Simulation summary

* CuAu-ordered CuAlSe₂: PET-MAD-S 1.6+D3(BJ) (machine-learned potential) average volume per atom 21 Å³ per atom [measured: CuAlSe2 (I-42d): volume 21.54 Å³/atom (diffraction)]
* Tl3CrNp2Te6 (space group C2/m): r2SCAN+rVV10 local magnetic moment on Cr 3.39 μB, local magnetic moment on Np 3.80 μB
* rhombohedral YSc₂AlN₄ (space group R-3m, No. 166), +1.6% equibiaxial strain in (10-10), other strain components zero: hybrid DFT (HSE06) calculated minimum vertical band gap 2.326 eV, strain energy Es 9.052 meV atom⁻¹, average in-plane stress (tensile positive) 7.730 GPa
* CaAl3AmO7 (space group P21): DFT (r2SCAN) electron effective mass along b 7.7 m_e
* Rb2CaBrCl3 (space group Immm): hybrid DFT (HSE06) calculated Eg^dir 6.13 eV, calculated fundamental gap including spin–orbit effects 5.96 eV
* amorphous Ni64B25Cu11: DFT (r2SCAN) (remark: a learned potential made the glass) ρ 8.261 g/cm3, mean coordination number ⟨r⟩ 11.753, avg. bond length 2.363 Å, per-atom formation energy -0.086 eV per atom
* orthorhombic Y₂Se₃ (space group Fddd, No. 70), Y vacancy (V_{Y}), Wyckoff position 16g (0.12, 0.12, 0.38): r2SCAN+rVV10 with HSE06 band edges (remark: further charges may be stable) ZPL position for electron capture by a center of charge -2 1.02 eV, relaxation energy E_rel (electron capture, initial charge -2) 0.41 eV, average phonon energy for electron capture in charge state -2 22 meV, lower bound to the Huang-Rhys S factor for electron capture at a centre in charge state -2 19.0, classical CC-diagram barrier to nonradiative electron trapping by a defect of charge -2 0.22 eV, peak photon energy emitted if electron capture by the -2 charge state is radiative 0.60 eV
* monoclinic Ag₆Au₃Sn (space group P2₁/m, No. 11): DFT (r2SCAN) ⟨q_Bader⟩(Ag) 0.09 e, ⟨q_Bader⟩(Au) -0.26 e, ⟨q_Bader⟩(Sn) 0.24 e
* rhombohedral Sr₃CaAl₈ (space group R3m, No. 160): DFT (r2SCAN) (remark: metallic, and in good metals electrons carry most of the heat) B/G 1.30, longitudinal speed of sound 5.90 km s⁻¹, transverse elastic wave velocity vt 3.64 km s⁻¹, vm 4.01 km s⁻¹, Debye temperature TD 420 K, κ_min 0.91 W/m-K
* tetragonal Cu₂BeGeTe₄ (space group I-4, No. 82): DFT (r2SCAN) blueshift of the highest-frequency Raman-active mode under 1% linear compression 22.9 cm-1
* cubic Ho₄RhIn (space group F-43m, No. 216): DFT (r2SCAN) bulk modulus B 68 GPa
* hexagonal LaRhSn (space group P-62m, No. 189), Sn-119 Moessbauer spectrometry: DFT (r2SCAN) Sn isomer shift δ (vs. CaSnO₃ or SnO₂) 1.81 mm/s, Sn quadrupole splitting 0.81 mm/s, electric field gradient Vzz at Sn -8.88 ×10²¹ V/m², η of the EFG at Sn 0.80
* monoclinic K₂ZrTe₃ (space group P2₁/c, No. 14): DFT (r2SCAN) formation enthalpy -1.2 eV per atom
* K(110) on NaF(001) (rock salt structure): r2SCAN+rVV10 with HSE06 band edges Schottky barrier Φn 1.64 eV
* trigonal TiTa₂Mo₆ (space group P-31m, No. 162): DFT (r2SCAN) orbital-resolved DOS at EF for Ti 3d (eV⁻¹ per Ti atom) 1.17, orbital-resolved DOS at EF for Ta 5d (eV⁻¹ per Ta atom) 0.50, orbital-resolved DOS at EF for Mo 4d (eV⁻¹ per Mo atom) 0.44
* tetragonal Cd₂Be₃S₅ (space group I-4m2, No. 119): DFT (r2SCAN) formation enthalpy -1.0 eV per atom